{"compound": "Nb2NiPt3", "space_group": "C2", "method": "PET-OMat-S (machine-learned potential)", "volume [Å³ per atom]": 15.5}
{"compound": "Ca12Pd6Sn", "space_group": "Im-3", "method": "r2SCAN", "volume [Å³ per atom]": 28.3}
{"compound": "K4SeSO6", "space_group": "P3m1", "system": "(0001) in-plane biaxial strain of -2%", "method": "MS0", "volume [Å³ per atom]": 18.4}
{"compound": "Hf2Mn3Al", "space_group": "P63/mmc", "method": "PBEsol", "volume [Å³ per atom]": 14.2}
{"compound": "Tl3TmSc2Se6", "space_group": "C2/m", "method": "r2SCAN+rVV10", "volume [Å³ per atom]": 26.3}
{"compound": "Fe(SO4)2", "space_group": "C2/m", "method": "r2SCAN+rVV10", "volume [Å³ per atom]": 11.7}
{"compound": "Bi2Hg3S2Cl8", "space_group": "C2/m", "method": "rev-vdW-DF2", "volume [Å³ per atom]": 26.9, "lab value": "volume 26.40 Å³/atom (293 K, diffraction)"}
{"compound": "Cu2ZnAl2Se5", "space_group": "Cm", "method": "r2SCANh", "volume [Å³ per atom]": 21.8}
{"compound": "SrHf4(AsO4)6", "space_group": "R-3", "method": "r2SCAN", "volume [Å³ per atom]": 15.8}
{"compound": "FePtNi2", "space_group": "P4/mmm", "method": "LDA", "volume [Å³ per atom]": 11.6}
{"compound": "LaCr2Si2C", "space_group": "P4/mmm", "method": "PBEsol", "volume [Å³ per atom]": 14.1}
{"compound": "ordered Hg0.25Zn0.75S0.5Te0.5", "space_group": "R3m", "method": "Stillinger-Weber (force field)", "volume [Å³ per atom]": 24.9}
{"compound": "Lu2MgO4", "space_group": "Fd-3m", "method": "r2SCAN", "volume [Å³ per atom]": 13.5}
{"compound": "YbPtIn", "space_group": "P-62m", "method": "r2SCAN", "volume [Å³ per atom]": 21.6}
{"compound": "zincblende AlAs", "method": "CHGNet 0.3.0 (machine-learned potential)", "volume [Å³ per atom]": 23.6, "lab value": "volume 22.67 Å³/atom (diffraction)"}
{"compound": "PtCoAl", "space_group": "P63/mmc", "method": "MACE-MPA-0 (machine-learned potential)", "volume [Å³ per atom]": 13.4}
{"compound": "RbTlHg2F8", "space_group": "P2/m", "method": "r2SCAN", "volume [Å³ per atom]": 16.5}
{"compound": "Ti3RhSi3", "space_group": "Cmcm", "method": "r2SCAN", "volume [Å³ per atom]": 14.7}
{"compound": "ordered Zr0.5Ti0.5Ta2Mo3", "space_group": "C2/m", "system": "P = 2.5 GPa", "method": "EAM (force field)", "volume [Å³ per atom]": 16.7}
{"compound": "Y2ZnGa9", "space_group": "P4/mmm", "method": "r2SCAN", "volume [Å³ per atom]": 18.5}
{"compound": "KLaHgBr6", "space_group": "P-31c", "method": "r2SCAN+rVV10", "volume [Å³ per atom]": 36.2}
{"compound": "ScRh4ZnGa2", "space_group": "P4/mmm", "method": "r2SCAN", "volume [Å³ per atom]": 14.0}
{"compound": "Mg2Rh4AlSi", "space_group": "P4/mmm", "method": "r2SCAN", "volume [Å³ per atom]": 13.4}
{"compound": "Ca3MoO6", "space_group": "C2/m", "method": "r2SCAN", "volume [Å³ per atom]": 13.0}